Simulation summary

## IrRhAl2 in P3m1
WC results
mean density of states in a window of roughly ±0.2 eV centred on E$_F$: 0.694 states/eV per atom
average electron speed at the Fermi level: 4.502 10⁵ m/s

## AuBe$_2$ in P$\bar{6}$2m, hexagonal
r2SCAN results
enthalpy of formation: 0.01 eV/atom

## CuNbO$_3$ in R3c, rhombohedral
HSE06 results
calculated E$_g$: 1.80 eV
experiment: CuNbO3 (C2/m): band gap = 1.89 eV (powder, diffuse reflectance)

## YInN2 in P3m1
PBEsol results
enthalpy of formation: -0.82 eV/atom